Calculated properties

With r2SCAN, we obtain for La8Rh3Ir (Cm) (remark: elastically unstable) a C44 of 18.7 GPa, a C55 of 6.6 GPa, a C66 of -1.2 GPa, a C15 of 0.6 GPa, a C25 of -5.9 GPa and a C35 of -0.3 GPa.
With r2SCAN+rVV10, we obtain for NpBi3Rb3S8 (R-3m, #166) an energy above the hull (EAH) of 0.0 meV atom⁻¹, a cohesive energy per atom of 3.77 eV per atom, a density ρ of 5.10 g/cm³ and a ΔEf with SOC of -1.049 eV per atom.
With r2SCAN, we obtain for Sn2Ga3CuY3 (P-62m, #189) a g(EF) of 0.34 per eV per atom.
Calculations on the (100) surface plane of Hg4MgSe5 (I-4m2, #119) (thickness t = 8.7 Å) with HSE06 yield a calculated direct gap Eg,dir of 1.520 eV.
With r2SCAN+rVV10, we obtain for Ga3S4 (Imm2, #44) a formation enthalpy of -0.73 eV per atom.
With r2SCAN+U+rVV10, we obtain for Mn3LiBr8 (R-3m, #166) a Mn 3d projected DOS at the Fermi level (states/eV per Mn atom) of 0.64 and a Br 4p projected DOS at the Fermi level (states/eV per Br atom) of 0.85.
Calculations on GaCo3Y2 (P6_3/mmc, #194) with r2SCAN yield a mean atoms-in-molecules (AIM) charge on Y of 1.48 e, a mean atoms-in-molecules (AIM) charge on Co of -0.69 e and a mean atoms-in-molecules (AIM) charge on Ga of -0.88 e.
Calculations on BVO (Pnc2, #30) with r2SCAN yield a volume per atom of 12.9 Å³/atom. Experimentally, BiVO4 (Pbcn) has a volume of 13.51 Å³/atom (diffraction).
With r2SCAN+rVV10, we obtain for Bi2RbBr7 (P-1, #2) a conduction-band effective mass of 1.60 m0.
With SevenNet-0 (machine-learned potential), we obtain for V2ZrC2 (R-3m, #166) a min. optical phonon freq. at Γ (imag. as negative) of 160.4 cm-1.
Calculations on Mg2InNbN4 (Pmn21) with r2SCAN yield a 2p orbital population per N atom (occupied states) of 4.4 and a normalized first moment of the occupied N 2p projected density of states about the VBM of -1.58 eV.
With r2SCAN, we obtain for CoFeScB2 (I-4m2, #119) a mean Bader basin volume V_Bader of Sc of 9.3 Å3, a mean Bader basin volume V_Bader of Fe of 10.6 Å3, a mean Bader basin volume V_Bader of Co of 11.3 Å3 and a mean Bader basin volume V_Bader of B of 10.2 Å3.